cubic ZnS / GGA-PBEsol / volume 19 Å³ per atom; vs experiment: volume = 19.09 Å³/atom (diffraction)